DFT results

Q: What does BLYP give for a (110) film of Pd2AgSb (about 9 Å thick (on the ordered crystal's own axes), with Au for the outermost Ag)?
A: The work function is 4.49 eV.

Q: What does r2SCAN meta-GGA give for La₂RhIr₄B₄ [No. 69]?
A: The plasma energy is 2.75 eV, the Fermi-surface rms average of vF is 3.83 ×10⁵ m/s, the ρλ is 27.1 ×10⁻¹⁶ Ω m², the smallest principal plasma frequency is 1.94 eV, the largest intraband plasma frequency is 3.86 eV and the ρλ product along the best axis is 15.3 ×10⁻¹⁶ Ω m².

Task: estimate the r2SCAN meta-GGA result for SmCoSi [P4/nmm].
Answer: modulus of rigidity (G) 48.0 GPa, modulus of elasticity in tension 120 GPa, ν 0.25, volumetric mass density 7.15 g/cc, bulk modulus (K) 78.2 GPa and universal anisotropy 1.6

When InSe (P63/mmc) is measured, the band gap is 1.34 eV (as the energy of the lowest free exciton, at 17 K, by optical absorption, on a single crystal).
Q: What does DD-r2SCANH give for beta-indium monoselenide [No. 194] ([0001] axis strained uniaxially by +2%)?
A: The theoretical Eg (direct) is 1.732 eV.